CdSb-type zinc monoantimonide, point defect V_Zn by r²SCAN with HSE06 band edges (remark: further charges may be stable) => (-/0) acceptor level above the valence band 0.00 eV, (-/0) acceptor level below the conduction band 0.62 eV, (2-/-) double acceptor level above the valence band 0.02 eV, (2-/-) double acceptor level below the conduction band 0.60 eV
Pb2CoTeO6 (space group P-1) by r²SCAN+U => Néel point 19 K, T_MFA 34 K, Curie-Weiss temperature θCW -77 K, width of the magnon spectrum 10 meV, spin-wave velocity vsw (maximum) 6.2 km s⁻¹, slowest spin-wave velocity vsw 1.1 km s⁻¹ [experiment: Pb2CoTeO6 (P21/c): Néel temperature = 16 K (roughly, from the heat capacity, on a polycrystal)]
TiPdAu (space group I4mm) by SevenNet-l3i5 (machine-learned potential) => B0 153 GPa
NiPd3Se6 (space group R3) by r²SCAN => electric field gradient Vzz at Ni -0.28 ×10²¹ V/m², Ni quadrupolar asymmetry parameter ηQ 0.17, magnitude of the Ni quadrupole coupling constant 1.11 MHz, highest nuclear quadrupole resonance frequency of nickel 0.560 MHz
NiGaV3Se8 (space group R3m) by r²SCAN => slope of Eg versus pressure -16.5 meV/GPa, calculated V(dE_g/dV) 0.97 eV, normalized volume derivative of the magnetic moment, (V/M)(dM/dV) 0.56, bulk modulus 58.8 GPa
LiNb3O8 (space group P21/c), at 300 K by r²SCAN => third-order anharmonic force in classically sampled thermal configurations as a percent of the harmonic force 15, percentage contribution of four-phonon processes to the scattering of heat-carrying phonons 6, percentage contribution of tunneling to thermal conductivity 25
Pnma CaSnO3(001) on I-42d CuInSe2(110) by r²SCAN+rVV10 with HSE06 band edges => band offset VBM(CaSnO3) − VBM(CuInSe2) -2.82 eV, band offset CBM(CaSnO3) − CBM(CuInSe2) 0.651 eV
CsMgCl3 (cesium magnesium chloride) (space group P63/mmc) by r²SCAN+rVV10 => B/G ratio 2.02, longitudinal sound velocity vL 3.25 km s⁻¹, transverse wave speed cT 1.78 km s⁻¹, average elastic wave velocity vm 1.98 km s⁻¹, Debye temperature (ΘD) 196 K, glass limit of κ_lat 0.42 W/mK
RuAsSe (space group P21/c) by GGA-PBEsol => enthalpy of formation -0.5 eV atom⁻¹
RbLaCdTe3 (space group Cmcm) by r²SCAN+rVV10 shifted to the HSE06 gap => refractive index in the long-wavelength limit 2.52, clamped-ion dielectric permittivity ε(∞) 6.37, n at 589 nm 2.80, double refraction at long wavelengths 0.112, double refraction for 589 nm light 0.170, threshold energy for direct absorption of 1 per micrometer 2.57 eV
TiGa (space group P4/mmm) by rev-vdW-DF2 (remark: doubtful: it includes the strain energy of another functional's geometry) => enthalpy of formation -0.1 eV atom⁻¹
ThIrIn5 (space group P4/mmm) by r²SCAN => real dielectric function ε1(633 nm) 1.6, dielectric loss factor ε″ at 633 nm wavelength 25